DFT results

Q: What does r2SCAN give for Ti5Ru4Cu in P4/mmm, #123?
A: The bulk modulus B is 206 GPa.

Task: estimate the r2SCAN result for Y2HfN3 in I4/mmm, #139.
Answer: bulk modulus B 197 GPa

Q: What does r²SCAN+rVV10 give for Ag2HgSiTeSe3 in Cm, #8?
A: The bulk modulus B is 39 GPa.

Task: estimate the r2SCAN result for Y8Pd24Al in Pm-3m, #221.
Answer: bulk modulus B 138 GPa

Task: estimate the r²SCAN+rVV10 result for LaBiOTe2 in P4/nmm, #129.
Answer: bulk modulus B 54 GPa

Task: estimate the PET-OMat-S (machine-learned potential) result for NaLi2AcP2 in P-3m1, #164.
Answer: bulk modulus B 49 GPa

Task: estimate the r2SCAN result for Rb2LiVO4 in Cmc21, #36.
Answer: bulk modulus B 38 GPa

Q: What does r²SCAN+rVV10 give for Ag2MgSiSe4 in I-42m, #121?
A: The bulk modulus B is 57 GPa.

Q: What does r2SCAN give for ErZrSb in I4/mmm, #139?
A: The bulk modulus B is 84 GPa.

Task: estimate the r2SCAN result for TiCu4Po4 in P-43m, #215.
Answer: bulk modulus B 54 GPa

Q: What does r2SCAN give for Ti4Se in P2/c, #13?
A: The bulk modulus B is 103 GPa.

Task: estimate the r2SCAN result for Ti3NbC4 in Pm-3m.
Answer: bulk modulus B 278 GPa

Task: estimate the PET-OMat-S (machine-learned potential) result for V2CN in Amm2, #38.
Answer: bulk modulus B 269 GPa

Task: estimate the PBE+D3 result for O3-lithium cobaltate.
Answer: bulk modulus B 158 GPa
Experiment gives LiCoO2 (R-3m) a bulk modulus of 149 GPa (powder, high-pressure X-ray diffraction).

Task: estimate the r2SCAN result for Ni4CuIn in F-43m, #216.
Answer: bulk modulus B 169 GPa

Q: What does HISS give for TiCuAl2 in P4/mmm?
A: The bulk modulus B is 126 GPa.

Q: What does r²SCAN+rVV10 give for yttrium sesquitelluride in R-3m, #166?
A: The bulk modulus B is 27 GPa.

Q: What does r2SCAN give for Ca2MnRh4As3 in P-4m2, #115?
A: The bulk modulus B is 129 GPa.

Task: estimate the r²SCAN+U result for Sr4SnN4 in P-1, #2.
Answer: bulk modulus B 74 GPa

Q: What does r2SCAN give for Mg3TcH7 in P63/mmc, #194?
A: The bulk modulus B is 66 GPa.

Q: What does r2SCAN give for Zr3IrCu2Al3 in P-62m?
A: The bulk modulus B is 142 GPa.

Task: estimate the r2SCAN result for TiCo2Pd in P4/mmm.
Answer: bulk modulus B 178 GPa

Task: estimate the PBEsol result for SrAgSn in P-62m, #189.
Answer: bulk modulus B 49 GPa

Q: What does r2SCAN give for Li3Al(BO3)2 in P-1, #2?
A: The bulk modulus B is 74 GPa.